Calculated properties

Q: What does r²SCAN give for a (001) slab of MgHfPd (#129)?
A: The surface energy per unit area is 0.81 J m⁻².

Q: What does r²SCAN give for MgCoZn12 (#12)?
A: The number of electrons in occupied 3d states per Co atom is 8.3, the centroid of the occupied Co 3d PDOS (E_F = 0) is -1.49 eV, the number of electrons in occupied 3d states per Zn atom is 10 and the centroid of the occupied Zn 3d PDOS (E_F = 0) is -7.85 eV.

Measurements on unstrained Cr2N (P-31m) find a volume of 9.97 Å³/atom (diffraction).
Task: estimate the GGA-PBEsol result for beta-Cr2N (#162) (uniaxial strain ε = +2% along [1-100]).
Answer: V/N 9.5 Å³ per atom

Q: What does HSE06 give for LiTaN2 (#166)?
A: The calculated smallest valence-to-conduction band separation at the same k-point is 2.97 eV and the calculated E_g^SOC is 2.06 eV.

Q: What does r²SCAN give for SrMg11Rh (#12)?
A: The Mg–Rh nearest-neighbor distance is 2.79 Å, the Mg–Mg nearest-neighbor distance is 2.87 Å and the Sr–Mg nearest-neighbor distance is 3.59 Å.

Q: What does r2SCAN+U shifted to the HSE06 gap give for KNiPO4·H2O (#31)?
A: The static refractive index n(0) is 1.63, the ε_inf is 2.66, the refractive index at 589 nm is 1.64, the birefringence Δn at long wavelengths is 0.020, the birefringence value (Δn) at λ = 589 nm is 0.021 and the Abbe no. is 64.

Q: What does GGA-PBEsol give for ScPd5Al4 (P4/mmm)?
A: The lowest optical-branch frequency at the BZ center (negative for an imaginary mode) is 59.75 cm⁻¹, the ab-plane electron-phonon resistivity at room temperature is 12.12 micro-ohm cm, the ρ_c (phonon-limited, 300 K) is 18.36 micro-ohm cm, the dimensionless electron–phonon coupling λ_el-ph is 0.535 and the mean free path l_e of conduction electrons at room temperature is 9.248 nm.

Q: What does r2SCAN+rVV10 give for CsYbS2 (#194) (temp. 300 K)?
A: The median v_g of heat-carrying phonons along the direction of lowest κ is 1.4 km/s and the τ_median of heat carriers along the axis of smallest κ is 20 ps.

Q: What does r²SCAN give for Y4Al2S (C2/m)?
A: The average volume of yttrium atoms by Bader partitioning is 20.3 Å³, the average volume of aluminum atoms by Bader partitioning is 35.5 Å³ and the average volume of sulfur atoms by Bader partitioning is 26.5 Å³.

Task: estimate the r2SCAN+U shifted to the HSE06 gap result for NaFeF6 (#102).
Answer: absorption threshold for vertical transitions at α = 1 μm⁻¹ 4.25 eV, calculated onset energy in excess of the band gap E_g 0.29 eV, absorption threshold for vertical transitions at α = 10 μm⁻¹ 4.66 eV, coefficient of direct absorption for 589 nm light 0.00 per μm and η_max of an ideal 0.5 μm thick solar cell (direct transitions only) 0.0 %

Q: What does r²SCAN give for ZrRhIrIn (#216)?
A: The interband imaginary permittivity ε″ at 0.5 eV is 43, the interband imaginary permittivity ε″ at 0.75 eV is 30, the interband imaginary permittivity ε″ at 1 eV is 23, the interband imaginary permittivity ε″ at 1.25 eV is 13, the interband imaginary permittivity ε″ at 1.5 eV is 19 and the interband imaginary permittivity ε″ at 2 eV is 15.

Q: What does r2SCAN+rVV10 with HSE06 band edges give for hexagonal Ru (10-10) on a tetragonal InGaSb2 (100) [zincblende (110)] substrate (remark: this method failed a lab check: a barrier's change between two metals on one substrate)?
A: The n-type Schottky barrier is -0.20 eV and the p-type Schottky barrier is 0.32 eV.

Q: What does r²SCAN give for Ho2CuGe4O12 (#2)?
A: The rms atomic displacement of holmium per Cartesian direction at 298 K is 0.074 Å, the rms atomic displacement of copper per Cartesian direction at 298 K is 0.088 Å, the rms atomic displacement of germanium per Cartesian direction at 298 K is 0.075 Å and the rms atomic displacement of oxygen per Cartesian direction at 298 K is 0.100 Å.

Task: estimate the GGA-PBEsol result for InBiTa2O8 (I-4).
Answer: V/N 12.3 Å³ per atom

Q: What does r²SCAN give for ScPd8Sn2 (Immm)?
A: The calculated band gap is 0.00 eV.

Q: What does HSE06 give for Li3Pa3Se8 (#166)?
A: The calculated band gap is 0.24 eV.